DFT results

compound & symmetry & system & functional & remark & result & experimental value \\
\hline
SrYAgBr₆ & P3̄1c & - & r2SCAN + SOC & - & r2SCAN Eg w/ SOC 3.78 eV & - \\
ordered Sn₀.₃₇₅Ge₀.₂₅Si₀.₃₇₅ & P3m1 & - & DFT (PBEsol) & - & minimum optical phonon frequency ω_min at the Γ point (imaginary modes negative) 32.50 cm^-1 & - \\
Pd₆AgGa & P4/mmm & - & r2SCAN meta-GGA & - & unscreened plasma frequency 5.41 eV; r.m.s. Fermi speed 4.35 ×10⁵ m/s; λ × ρ0 8.96 ×10⁻¹⁶ Ω m²; lowest free-carrier plasma energy 5.29 eV; maximum plasma energy ħω_p 5.64 eV; ρ × λ (best axis) 8.15 ×10⁻¹⁶ Ω m² & - \\
C₈H₅NO₂ & P1̄ & - & r2SCAN+rVV10 & - & m*h (5° off [111̄]) 1.2 mₑ; m* of holes at 8° from the a-axis 8.8 mₑ; mh* (29° from b*) 42 mₑ & - \\
amorphous Si₂N₂O & - & Si_O defect & HSE06 hybrid DFT & this method failed its lab check in oxides; a learned potential made the glass & standard deviation of the thermodynamic transition level ε(+2/+1) with respect to the VBM, over sites 0.86 eV; standard deviation of the thermodynamic transition level ε(+1/0) with respect to the VBM, over sites 0.76 eV; standard deviation of the thermodynamic transition level ε(0/-1) with respect to the VBM, over sites 0.43 eV; standard deviation of the thermodynamic transition level ε(-1/-2) with respect to the VBM, over sites 0.43 eV; standard deviation of the thermodynamic transition level ε(+2/0) with respect to the VBM, over sites 0.64 eV; standard deviation of the thermodynamic transition level ε(0/-2) with respect to the VBM, over sites 0.27 eV & - \\
Th2N3H & P3m1 & - & r2SCAN meta-GGA & - & distance between the nearest nitrogen and hydrogen atoms 1.02 Å; distance between the nearest thorium and nitrogen atoms 2.31 Å & - \\
AuTaF₆ & R3̄ & - & r2SCAN meta-GGA & - & ΔE_hull 104 meV atom⁻¹; cohesion energy 4.77 eV atom⁻¹; volumetric mass density 6.26 g/cm3; formation energy with SOC -2.670 eV atom⁻¹ & - \\
BaAu2 & P6/mmm & - & r2SCAN meta-GGA & - & volume 28 Å3/atom & volume = 27.44 Å³/atom (diffraction) \\